## KZnP in P63/mmc
PET-OMAD-S (machine-learned potential) results
volume per atom: 23.7 Å³/atom
observed: volume 24.48 Å³/atom (diffraction)

## CuIr in P4/mmm
GGA-PBEsol results
volume per atom: 12.9 Å³/atom

## TiTa2S6 in P-31m
r²SCAN results
volume per atom: 20.4 Å³/atom

## Al3Ga3P2As4 in Pmn21, 2 + 2 superlattice
GFN1-xTB (tight binding) results
volume per atom: 22.4 Å³/atom